{"compound": "NASICON-type RbTi₂(PO₄)₃", "method": "r2SCAN shifted to the HSE06 gap", "zero-frequency electronic refractive index": 1.83, "high-frequency dielectric constant": 3.33, "index of refraction n for 589 nm light": 1.87, "long-wavelength Δn": 0.031, "optical birefringence at 589 nm": 0.033, "Abbe's number": 23}
{"compound": "BiCl3", "space_group": "C2/m", "method": "DFT (r2SCAN)", "total magnetic moment per atom [μ_B/atom]": 0.0}
{"compound": "intermetallic YHfPt", "space_group": "P4/nmm, tetragonal", "method": "DFT (r2SCAN)", "N(E_F) [per eV per atom]": 0.95}
{"compound": "Cu5Al", "space_group": "P-62m", "method": "DFT (r2SCAN)", "shear modulus of elasticity [GPa]": 56.2, "Young's modulus [GPa]": 151, "Poisson's ratio ν": 0.34, "density ρ [g cm⁻³]": 8.05, "bulk modulus (K) [GPa]": 155, "universal anisotropy factor A_U": 0.42}
{"compound": "In2S3", "space_group": "I41/amd", "method": "r2SCAN with HSE06 band edges", "remark": "only lower bounds", "p-type pinning energy E_pin(p) − E_VBM [eV]": 1.07, "n-type pinning energy below the conduction band minimum [eV]": -0.45}
{"compound": "intermetallic Mo₃In", "space_group": "Cmmm, orthorhombic", "system": "on the lattice of Nb3In", "method": "HSEsol+SOC", "electronic density of states near the Fermi level (within about 0.2 eV) [states/eV per atom]": 0.540, "Fermi-surface average of v_F [10⁵ m/s]": 5.244}
{"compound": "zirconium titanium antimonide (ZrTi₂Sb)", "space_group": "Cmcm, orthorhombic", "method": "DFT (r2SCAN)", "density ρ [g cm⁻³]": 6.41, "ΔE vs. competing phases [meV per atom]": -30, "cohesive energy (E_coh) [eV atom⁻¹]": 4.98, "DOS(E_F) [per eV per atom]": 0.51}
{"compound": "ZrPtCuAl", "space_group": "F-43m", "method": "DFT (r2SCAN)", "C11 [GPa]": 196, "C12 [GPa]": 153, "C44 [GPa]": 38.2}
{"compound": "Ca5Pd6Ag", "space_group": "Immm", "method": "DFT (r2SCAN)", "worst-axis ρ_0λ [×10⁻¹⁶ Ω m²]": 17.7}
{"compound": "cobalt silicide (CoSi₂)", "space_group": "P4/mmm, tetragonal", "method": "DFT (r2SCAN)", "average volume per atom [Å³/atom]": 12, "measured": "CoSi2 (Fm-3m): volume = 12.87 Å³/atom (diffraction)"}
{"compound": "intermetallic Pd₄Ga₃", "space_group": "R3̄, rhombohedral", "method": "DFT (r2SCAN)", "worst-axis ρ_0λ [×10⁻¹⁶ Ω m²]": 20.8}
{"compound": "BaTi8O16", "space_group": "I-4", "method": "r2SCAN+U", "Pugh ratio (K/G)": 3.64, "longitudinal sound velocity v_L [km/s]": 6.74, "transverse elastic wave velocity v_t [km/s]": 3.03, "mean sound velocity v_m [km/s]": 3.41, "Debye characteristic temperature [K]": 441, "minimum lattice thermal conductivity κ_min [W/m·K]": 1.3}
{"compound": "chromium protactinium oxide (CrPaO₄)", "space_group": "Pbcn, orthorhombic", "method": "r2SCAN+U", "⟨μ_spin(Cr)⟩ including induced moments [μB]": 3}
{"compound": "K₂LiAsBr₆", "space_group": "R3̄, rhombohedral", "method": "r2SCAN+rVV10", "average volume per atom [Å³/atom]": 29}
{"compound": "yttrium aluminum carbide (YAl₃C₃)", "space_group": "P6₃/mmc, hexagonal", "method": "r2SCAN with spin–orbit coupling", "remark": "The undoped crystal's own electrons and holes change the coefficient by 10 μV/K or more up to 10¹⁸ per cm³ at 300 K, up to 10¹⁹ at 600 K and up to 10²⁰ at 900 K, and the second set's often at heavier doping and lower temperature too. Those values, of which some even have their sign reversed, hang on the gap, and on giving electrons and holes the same relaxation time. r2SCAN usually makes a gap too narrow. HSE06 gives these bands a gap of 0.60 eV", "intrinsic Seebeck coefficient at 300 K with DOS scattering [μV K⁻¹]": 118, "intrinsic Seebeck coefficient at 600 K with DOS scattering [μV K⁻¹]": 39, "intrinsic Seebeck coefficient at 900 K with DOS scattering [μV K⁻¹]": -4}
{"compound": "rubidium actinium indium oxide (Rb₃Ac₂InO₆)", "space_group": "C2/m, monoclinic", "method": "r2SCAN shifted to the HSE06 gap", "zero-frequency electronic refractive index": 1.86, "high-frequency dielectric constant": 3.48, "index of refraction n for 589 nm light": 1.90, "long-wavelength Δn": 0.066, "optical birefringence at 589 nm": 0.074, "Abbe's number": 31}